First-principles data

r2SCANh predicts that InGaAs₂ [Cmmm] has an average volume per atom of 27 Å³ per atom.

r2SCAN predicts that Cs2PoF6 [P-3m1] has an average volume per atom of 21 Å³ per atom.

Measurements on Cu[B(OH)4]Cl (P4/n) find a volume of 9.67 Å³/atom (diffraction). r2SCAN+U gives bandylite (Cu[B(OH)₄]Cl) an average volume per atom of 10 Å³ per atom.

r2SCAN gives Ca2Ni3CuGe4 [P-4m2] an average volume per atom of 16 Å³ per atom.

SevenNet-0 (machine-learned potential) gives Zr₈C₄O [P4̄m2] (+0.5% biaxial strain in the (001) plane) an average volume per atom of 16 Å³ per atom.

r2SCAN predicts that V4Ru5Pd [P4/mmm] has an average volume per atom of 14 Å³ per atom.

r2SCAN+rVV10 predicts that GdIn₁₇As₆Se₃₆ [P1] has an average volume per atom of 26 Å³ per atom.

PBEsol gives Ni₃B₄ [Immm] an average volume per atom of 8 Å³ per atom.

LDA predicts that LaTi2CoPd [I4mm] has an average volume per atom of 18 Å³ per atom.

HSE06+D3 predicts that 1T-HfSe₂ [P3̄m1] (+1.5% uniaxial strain along [0001]) has an average volume per atom of 26 Å³ per atom.

r2SCAN+D4 gives SbP [R3m] an average volume per atom of 23 Å³ per atom.

HSE06 gives Hf2Ta2CN3 [P4mm] an average volume per atom of 11 Å³ per atom.

r2SCAN predicts that Sr₈PtSi₂O₁₄ [C2] has an average volume per atom of 15 Å³ per atom.

r2SCAN gives V2Ni2Pt [C2/m] an average volume per atom of 13 Å³ per atom.

r2SCAN gives Nb7Co6 [R-3m] an average volume per atom of 14 Å³ per atom.

Experiment gives unstrained Bi2Te3 (R-3m) a volume of 33.95 Å³/atom (diffraction). PBEsol predicts that Bi₂Te₃ [Fdd2] (-2% biaxial strain in the (100) plane) has an average volume per atom of 34 Å³ per atom.

In the lab, ScIr (Pm-3m) shows a volume of 16.48 Å³/atom (diffraction). PBEsol predicts that B2 ScIr [Pm3̄m] has an average volume per atom of 16 Å³ per atom.

r2SCAN predicts that ZrIrGe2 [Immm] has an average volume per atom of 18 Å³ per atom.

r2SCAN predicts that SrSn₂ [P3̄m1] has an average volume per atom of 33 Å³ per atom.

r2SCAN predicts that ScNiCu₂ [I4/mmm] has an average volume per atom of 13 Å³ per atom.

r2SCAN+U predicts that Mn₅Ti₃Ge₂O₂₀ [P2/m] has an average volume per atom of 10 Å³ per atom.

Experiment gives CuSn (P63/mmc) a volume of 19.33 Å³/atom (diffraction). PBEsol predicts that CuSn [P6/mmm] has an average volume per atom of 19 Å³ per atom.

In experiments on SrSb2O6 (P-31m), the volume is 14.35 Å³/atom (294 K, diffraction). PBEsol predicts that PbSb2O6-type SrSb₂O₆ has an average volume per atom of 15 Å³ per atom.

LAK predicts that PbAu₂SiSe₄ [I222] has an average volume per atom of 29 Å³ per atom.

PBEsol gives Ta₂NbWRu₂ [Cmmm] an average volume per atom of 16 Å³ per atom.

r2SCAN+rVV10 predicts that AsSAt [P2₁/c] has an average volume per atom of 30 Å³ per atom.

r2SCAN gives Hf2TaRh5 [Pbam] an average volume per atom of 16 Å³ per atom.

HSE06 predicts that Ti₂TaC [P6₃/mmc] (at 10 GPa) has an average volume per atom of 13 Å³ per atom.

As measured, C15Bi2O15W3 (P-1) at ambient pressure has a volume of 17.61 Å³/atom (diffraction). r2SCAN+rVV10+SOC gives C₁₅Bi₂O₁₅W₃ [P1̄] (at 1 GPa) (remark: doubtful: the cell isn't fully relaxed) an average volume per atom of 16 Å³ per atom.

r2SCAN predicts that Hf₂B [P6̄m2] has an average volume per atom of 16 Å³ per atom.

r2SCAN+rVV10 gives Fe₂TaTe₃ [P2₁/m] an average volume per atom of 24 Å³ per atom.

In experiments on LaCuOSe (P4/nmm), the volume is 18.19 Å³/atom (diffraction). r2SCAN+D3 predicts that LaCuOSe [P4/nmm] has an average volume per atom of 18 Å³ per atom.